First-principles data

Within DFT-LDA, InSnTe in No. 166 (remark: without LO-TO splitting) is found to have an ω_max(Γ) of 204 cm^-1.
BaIrGe in No. 129 (under biaxial strain of -1.5% in the (001) plane) was studied in SevenNet-0 (machine-learned potential) (remark: without LO-TO splitting), where its ω_max(Γ) equals 232 cm^-1.
Within PET-MAD-S 1.6 (machine-learned potential), ordered MoGe0.5Si1.5 in No. 38 (remark: without LO-TO splitting) is found to have an ω_max(Γ) of 396 cm^-1.
Co2P3O10 in No. 15 was studied in r²SCAN+U (remark: has imaginary modes; without LO-TO splitting), where its ω_max(Γ) equals 1171 cm^-1.
half-Heusler MgCuSb in No. 216 was studied in r²SCAN (remark: without LO-TO splitting), where its ω_max(Γ) equals 214 cm^-1.
Within r²SCAN+rVV10, C4H3AgN2O in No. 14 (remark: without LO-TO splitting) is found to have an ω_max(Γ) of 3221 cm^-1.
Within MACE-MPA-0 (machine-learned potential), RhCu6 in No. 166 (remark: without LO-TO splitting) is found to have an ω_max(Γ) of 221 cm^-1.
WNbZrSnS8 in No. 2 was studied in SevenNet-l3i5 (machine-learned potential) (remark: without LO-TO splitting), where its ω_max(Γ) equals 323 cm^-1.
Within GGA-PBEsol, CsRbAuF6 in No. 8 (remark: without LO-TO splitting) is found to have an ω_max(Γ) of 566 cm^-1.
Zr2Cd3 in No. 129 was studied in GGA-PBEsol (remark: without LO-TO splitting), where its ω_max(Γ) equals 198 cm^-1.
CoNi5Ge3 in No. 38 was studied in MACE-MPA-0 (machine-learned potential) (remark: without LO-TO splitting), where its ω_max(Γ) equals 275 cm^-1.
Within r²SCAN, TaMn2 Laves phase (remark: without LO-TO splitting) is found to have an ω_max(Γ) of 371 cm^-1.
CoAgCu2 in No. 10 was studied in DFT-LDA (remark: without LO-TO splitting), where its ω_max(Γ) equals 293 cm^-1.
Within MACE-MPA-0 (machine-learned potential), Mg2TiGeO6 in No. 12 (remark: without LO-TO splitting) is found to have an ω_max(Γ) of 676 cm^-1.
Al2Si in No. 164 was studied in HSE06+D3(BJ) (remark: without LO-TO splitting), where its ω_max(Γ) equals 345 cm^-1.
Within HSE, SrNiBr6 in No. 166 (remark: doubtful: it relaxed to a cell whose proportions differ from the given one's by over 8%; without LO-TO splitting) is found to have an ω_max(Γ) of 286 cm^-1.
Ta3Ir5 in No. 38 (at p = 12 GPa) was studied in GGA-PBEsol (remark: without LO-TO splitting), where its ω_max(Γ) equals 229 cm^-1.
Within GGA-PBEsol, HfOsIrAl in No. 216 (remark: without LO-TO splitting) is found to have an ω_max(Γ) of 286 cm^-1.
MnCoAl in No. 129 was studied in GGA-PBEsol (remark: without LO-TO splitting), where its ω_max(Γ) equals 360 cm^-1.
Within r²SCAN, Cs2AuBr in No. 123 (fixed Cs2AuCl cell) (remark: without LO-TO splitting) is found to have an ω_max(Γ) of 90 cm^-1.
Within r²SCAN, rhombohedral CaUO4 (remark: without LO-TO splitting) is found to have an ω_max(Γ) of 690 cm^-1. Measurements on it find a highest zone-centre phonon of 696 cm⁻¹ (Raman spectroscopy).
ordered Ge0.2Si0.8C in No. 156 was studied in r²SCAN (remark: without LO-TO splitting), where its ω_max(Γ) equals 932 cm^-1.
Within PET-OMAD-S (machine-learned potential), ordered InP0.2Sb0.8 in No. 160 (remark: without LO-TO splitting) is found to have an ω_max(Γ) of 296 cm^-1.
PbO2 in No. 141 (under biaxial strain of +1.5% in the (100) plane) was studied in GGA-PBEsol (remark: without LO-TO splitting), where its ω_max(Γ) equals 615 cm^-1. Experiment gives unstrained PbO2 (P42/mnm) a highest zone-centre phonon of 653 cm⁻¹ (Raman).